DFT results

compound; symmetry; case; theory; result; expt.
HfFe6Be6; Immm; -; DFT-r2SCAN; "maximum local magnetic moment 2.58 Bohr magnetons; μ_0M 1.15 T; absolute spin polarisation at the Fermi level 13 %; energetic preference for ferromagnetism over the lowest-lying alternative ordering 51 meV per magnetic atom"; -
YInO3; Pnma; -; DFT-r2SCAN; volume per atom 12.9 A^3/atom; YInO3 (P63cm): volume = 13.86 Å³/atom (diffraction)
NaEuTi2O6; Pmc2_1; -; DFT-r2SCAN; ΔE_f -3.17 eV atom⁻¹; -
RbB3O5; P2_12_12_1; -; r2SCAN+rVV10; "shear modulus 21 GPa; modulus of elasticity 50 GPa"; -
RbGeClF2; P2_1/m; -; DFT-HSE06; calculated energy band gap 4.46 eV; -
Na2Mn2MoN4; I-42m; -; DFT-r2SCAN; "D_calc 3.55 g cm⁻³; energy relative to competing phases 162 meV atom⁻¹; cohesive energy 4.12 eV atom⁻¹"; -
2H-Si; -; at a pressure of 2 GPa; WC; average electron effective mass 0.26 m0; Si (Fd-3m) at ambient pressure: electron mass = 0.26 mₑ (a conductivity mass)
Ni2FeGe; Fm-3m; double counting: fixed, kelvin: 600; PBEsol+DMFT at 600 K with a fixed double counting; relative DMFT spectral weight of the magnetic ions at the poorer gap edge (taken as 0 for no gap or a gap set by a wide band) 0.0 %; -